Computed values

MoV5 in P-3m1, +2.4% biaxial strain in the (0001) plane, other dimensions held
functional: r²SCAN+D3(BJ)-ATM
DOS near EF (about ±0.2 eV): 1.431 states/eV per atom
strain energy Es: 20.52 meV/atom
average in-plane stress (σxx + σyy)/2 (tensile > 0): 9.455 GPa

Y4TiSi2O9F6 in Cmcm, neutral F vacancy, site 4c at 0 0.3 0.25, F-rich
functional: r2SCAN
E_f (unrelaxed): 5.76 eV

TiBi3O7 in C222_1
functional: HSE06
computed minimum vertical gap between the valence and conduction bands: 0.22 eV

In2IrMgBa in P4/mmm
functional: r2SCAN
electronic DOS at the Fermi energy: 0.45 per eV per atom

Pt3Sn(111)/tin monosulfide monolayer contact
functional: r²SCAN+rVV10
remark: the sheet didn't stay whole
Wad (unrelaxed): 1.846 J m-2
interlayer distance: 2.455 angstrom
contact work function: 5.211 eV
vacuum-level shift ΔE_vac upon sheet adsorption: -0.978 eV

SnTiCa2Si2O10 in P-1, N substituting for O (N_O), site 2i at 0.1 0.68 0.87
functional: HSE06
charge-state transition level (+3/+2) referenced to the VBM: 0.80 eV
charge-state transition level (+3/+2) under the CBM: 4.24 eV
charge-state transition level (+2/+1) referenced to the VBM: 1.76 eV
charge-state transition level (+2/+1) under the CBM: 3.29 eV
charge-state transition level (+1/0) referenced to the VBM: 1.99 eV
donor ionization energy (+1/0): 3.06 eV

Zn2Ca3P4 in C2/m
functional: r2SCAN
ε1 at 633 nm: 13
absorptive part ε2 of the complex permittivity for 633 nm light: 2.0

orthorhombic Sb2Se3 in Pnma
functional: HSE06+D3
cell parameter a: 12.06 angstrom
unit-cell parameter b: 3.961 angstrom
unit-cell edge length c: 11.55 angstrom
ρ: 5.782 g cm⁻³
mean NN distance: 2.623 angstrom
distance from antimony to the closest atom in its first coordination shell: 2.582 angstrom
observed: a = 11.788, b = 3.979, c = 11.635 Å (300 K, powder XRD, on the paper's own axes), density = 5.81 g/cm³ (orthorhombic)